Calculated properties

r²SCAN predicts that V2Mo3Ru (space group I4_1/amd) has a theoretical band gap of 0.00 eV.
HSE06 gives hexagonal perovskite Ba5Nb4O15 (based on the r2SCAN crystal structure) a theoretical band gap of 4.14 eV. Experiment gives Ba5Nb4O15 (P-3m1) an optical gap of 3.91 eV (at an unstated temperature, from the onset of diffuse reflectance, on a powder).
r²SCAN predicts that TbNi3Ga2 (space group P6/mmm) (remark: 4f levels left out) has a theoretical band gap of 0.00 eV.
r²SCAN predicts that Cd2InPN4 (space group Pmn2_1) has a theoretical band gap of 0.57 eV.
r²SCAN gives NpBC (space group Cmcm) a theoretical band gap of 0.00 eV.
HSE06 gives Mn2GaGe (space group Fm-3m) a theoretical band gap of 0.00 eV.
HSE06+D3(BJ) predicts that stannous oxide (SnO) (space group Pmn2_1) ((100) plane strained biaxially by -1.5%, remaining dimensions unchanged) has a theoretical band gap of 1.72 eV. When unstrained SnO (P4/nmm) is measured, the band gap is 0.7 eV (indirect, approximate).
HSEsol gives Zr3SeS2H3Cl3 (space group Cm) a theoretical band gap of 2.78 eV.
HSE06 gives Te2O3F2 (space group P-1) a theoretical band gap of 4.66 eV.
r²SCAN+D3(BJ) gives BeGaAlSe4 (space group I-4) (+1.6% biaxial strain in the (001) plane, other dimensions held) a theoretical band gap of 2.25 eV.
r²SCAN predicts that Y6AuSe2S3 (space group C2/m) has a theoretical band gap of 0.00 eV.
HSE06+D3(BJ) predicts that C10H14O4Pt (space group P-1) has a theoretical band gap of 3.63 eV.